Calculated properties

DFT-r2SCAN predicts that Sr2MgZn3Sn4 (space group P-4m2, no. 115) has a partial DOS of Sr 4d states at EF per eV and Sr atom of 0.17, a partial DOS of Zn 3d states at EF per eV and Zn atom of 0.008, a partial DOS of Sn 5s states at EF per eV and Sn atom of 0.041 and a partial DOS of Sn 5p states at EF per eV and Sn atom of 0.35.
DFT-HSE06 gives rock-salt stannous selenide (-3% axial strain in the [111] direction) a cell volume per atom of 26.8 Å3/atom. Experiment gives unstrained SnSe (Fm-3m) a volume of 27.27 Å³/atom (diffraction).
DFT-r2SCAN gives KPrTiO4 (space group P4/nmm, no. 129) an O 2p electron count per atom (filled states) of 4.9 and a normalized first moment of the occupied O 2p projected density of states about the VBM of -1.75 eV.
r2SCAN+rVV10 with HSE06 band edges gives hexagonal ZnS (0001)A [4H polytype] on top of trigonal La2O3 (0001) a valence band offset Ev(ZnS) − Ev(La2O3) of 1.24 eV and a conduction band offset Ec(ZnS) − Ec(La2O3) of -0.59 eV.
DFT-r2SCAN gives Hf2TiRh5 (space group Pbam, no. 55) an absorptive part of the interband relative permittivity at 3 eV of 19 and an absorptive part of the interband relative permittivity at 5 eV of 15.
r2SCAN+rVV10 predicts that C13H16AuCl3N2 (space group P-1, no. 2) has an E_hull of 220 meV atom⁻¹, a cohesive energy Ec of 4.55 eV per atom, a mass density of 2.27 g/cc and a formation energy with SOC of -0.122 eV per atom.
DFT-r2SCAN predicts that Ga2AlP2As (space group Imm2, no. 44) has a cell volume per atom of 21.1 Å3/atom.
r2SCAN+rVV10 gives P42/mnm CoGa3(111) on Immm CsS(010) a d_min (film–substrate) of 2.22 Å and an interface dipole potential step ΔV of 1.10 eV.
DFT-r2SCAN predicts that RhCo3Zn4 (space group P4/mmm, no. 123) (lattice parameters set to RhPt3Zn4 values) has a D(E) averaged from about 0.2 eV below to about 0.2 eV above EF of 0.523 states/eV per atom, an electron spin polarization in an energy window around EF of -29.02 % and a maximum site-projected spin moment of 1.756 μB.
DFT-r2SCAN gives LaZrIr (space group P4/nmm, no. 129) a partial DOS of La 5d states at EF per eV and La atom of 1.33, a partial DOS of La 4f states at EF per eV and La atom of 0.11, a partial DOS of Zr 4d states at EF per eV and Zr atom of 0.94 and a partial DOS of Ir 5d states at EF per eV and Ir atom of 0.34.
DFT-r2SCAN gives tetragonal Fe2B (space group I4/mcm) a bulk modulus B of 230 GPa. In experiments on it, the bulk modulus is 164 GPa.
PBE+D3 predicts that perovskite KZnF3 (space group Pm-3m) has a cell volume per atom of 13.7 Å3/atom. Measurements on it find a volume of 13.29 Å³/atom (diffraction).